First-principles data

crystal & symmetry & system & method & remark & result & measured \\
\hline
triclinic C$_{16}$H$_{22}$N$_4$NiO$_{10}$S$_2$ & P$\bar{1}$, no. 2 & - & r2SCAN+rVV10 & - & saturation magnetization 0.045 T & - \\
La3Ni & Pnma & - & r2SCAN meta-GGA & - & La-projected ⟨ω$_{ph}$⟩ 68 cm-1; Ni-projected ⟨ω$_{ph}$⟩ 89 cm-1 & - \\
monoclinic C$_5$H$_6$N$_4$O & P2$_1$/c, no. 14 & - & r2SCAN+rVV10 shifted to the HSE06 gap & - & E$_{onset}$ (direct absorption, α = 1/μm) 3.62 eV; calculated absorption onset energy minus bandgap 0.12 eV; E$_{onset}$ (direct absorption, α = 10/μm) 3.71 eV; α at 589 nm (direct transitions only) 0.00 per μm; ideal solar cell efficiency η (thickness L = 0.5 μm, direct absorption) 0.8 % & - \\
monoclinic CaYIn$_2$Te$_4$ & P2/m, no. 10 & - & r2SCAN+rVV10 & - & resistivity × MFP, worst axis 75.9 ×10⁻¹⁶ Ω m² & - \\
MgCdSSe & P3m1 & -0.5% biaxial strain in the (0001) plane & r2SCAN meta-GGA & - & unit-cell edge length a 4.152 angstrom; c 6.846 angstrom; ρ 4.025 g cm⁻³; average nearest-neighbor distance ⟨d$_{NN}$⟩ 2.526 angstrom; minimum first-shell distance around Se 2.577 angstrom; maximum distance from Se to its first-shell neighbors 2.615 angstrom & - \\
orthorhombic La$_3$ScS$_6$ & Pnnm, no. 58 & for T = 600 K & r2SCAN meta-GGA & - & median phonon mean free path for heat conduction 9.6 nm; κ-weighted median phonon speed 2.4 km/s; median relaxation time of heat-carrying phonons 3.8 ps & - \\
MnFeB & C2/m & - & r2SCAN meta-GGA & - & maximum local moment m$_{max}$ 2.55 μ_B; saturation magnetization 0.00 T; magnitude of the spin polarisation P at the Fermi energy 0.00 %; energy gain of the FM state over the most stable alternative spin configuration -5 meV per magnetic atom & - \\
monoclinic ZrTiI$_6$ & C2/m, no. 12 & - & r2SCAN+U+rVV10 & - & mean atoms-in-molecules (AIM) basin volume for Zr 14.2 Å³; mean atoms-in-molecules (AIM) basin volume for Ti 12.7 Å³; mean atoms-in-molecules (AIM) basin volume for I 46.3 Å³ & - \\
KTlNiF6 & P-31c & - & r2SCAN+U & - & opposite-spin valence band edge below the VBM 0.12 eV; spin splitting between the conduction band edges 0.05 eV & - \\
Ba2SrCd6N6 & P-31m & - & HSE06 hybrid DFT & - & calculated band gap 0.63 eV & - \\
trigonal Li$_2$HfF$_6$ & P$\bar{3}$1m, no. 162 & under an applied pressure of 9 GPa & DFT (PBEsol) & - & cell volume per atom 9.8 Å³ per atom & Li2HfF6 (P-31m) at ambient pressure: volume = 11.06 Å³/atom (293 K, diffraction) \\
type-A CoSi$_2$(111)/Si(111) interface with Sb substituted for Si & - & 1.95×10¹⁴ cm⁻² & r2SCAN meta-GGA & the contact is strongly strained; an idealized interface; this method failed its lab check & substitutional impurity energy in the bulk of the silicon, referenced to the principal interfacial site 0.45 eV; relative energy ΔE (Si site, Si atomic layer 6, main interface site = 0) 0.36 eV; E(Si site, 3rd atomic layer of Si) − E(main interface site) 0.16 eV; energy at the substitutional site in the second Si atomic layer relative to the main interface site 0.03 eV; energy change on moving the impurity from the main interface site to a substitutional site in the first silicon atomic layer 0.00 eV; substitutional impurity energy on the silicon site in the bulk region of CoSi$_2$, referenced to the principal interface site 0.73 eV & - \\
K2GeSe3 & P-1 & - & r2SCAN+rVV10 & - & C24 7.5 GPa; C25 0.1 GPa; C26 0.7 GPa; C34 -0.9 GPa; C35 1.3 GPa; C36 0.3 GPa & - \\
monoclinic Sr$_2$P$_2$O$_2$S$_3$ & C2/m, no. 12 & - & DFT (PBEsol) & - & calculated direct gap E$_g$,dir 1.166 eV & - \\
V$_3$B$_2$(100)/BeAl$_2$O$_4$(100) interface & - & - & r2SCAN+rVV10 & this method failed a lab check: work of separation & work of separation 3.34 J/m2 & - \\
tetragonal Pd$_4$Au$_5$ & I4/mmm, no. 139 & (110) surface, 12.0 Å thick & HSE06 hybrid DFT & - & calculated band gap 0.00 eV & - \\
Co4W2SiGe3 & Amm2 & - & DFT (PBEsol) & - & mean density of states in a window of roughly ±0.4 eV centred on E$_F$ 0.801 states/eV per atom; maximum zone-centre vibrational frequency of the computational cell 500.2 cm-1 & - \\
rhombohedral RbYS$_2$ & R$\bar{3}$m, no. 166 & Mg substituting for Y & r2SCAN+rVV10 with HSE06 band edges & - & ZPL energy for electron capture by the 0 charge state 2.59 eV; lattice relaxation energy for electron capture by the 0 charge state 0.82 eV; average vibrational quantum for electron capture by a centre of charge 0 27 meV; lower-bound estimate of the Huang–Rhys parameter S for electron trapping in charge state 0 30.7; classical barrier height E$_b$ for radiationless electron capture at defect charge 0 0.95 eV; luminescence band maximum for radiative capture of an electron by the defect with charge 0 1.77 eV & - \\
hexagonal HgTiI$_3$ & P$\bar{6}$c2, no. 188 & - & r2SCAN+U+rVV10 & - & average spin moment per Ti atom including induced moments 1 μ_B & - \\
YRhTe & F-43m & - & r2SCAN meta-GGA & - & mean atoms-in-molecules (AIM) basin volume for Y 15.6 Å³; mean atoms-in-molecules (AIM) basin volume for Rh 22.3 Å³; mean atoms-in-molecules (AIM) basin volume for Te 30.9 Å³ & - \\
tetragonal NiIr$_2$Pt & P4mm, no. 99 & - & r2SCAN meta-GGA & - & cell volume per atom 13.6 Å³ per atom & - \\
alpha-TiCl3 & R-3 & - & rev-vdW-DF2 & - & net magnetic moment μ 0.25 Bohr magnetons per atom & - \\
SrZrCl6 & R-3 & - & r2SCAN+rVV10 shifted to the HSE06 gap & - & E$_{onset}$ (direct absorption, α = 1/μm) 5.01 eV; calculated absorption onset energy minus bandgap 0.08 eV; E$_{onset}$ (direct absorption, α = 10/μm) 5.05 eV; α at 589 nm (direct transitions only) 0.00 per μm; ideal solar cell efficiency η (thickness L = 0.5 μm, direct absorption) 0.0 % & - \\
rhombohedral ScNbNi$_2$Sn$_2$ & R3m, no. 160 & - & HSE06 hybrid DFT & - & calculated band gap 0.64 eV & - \\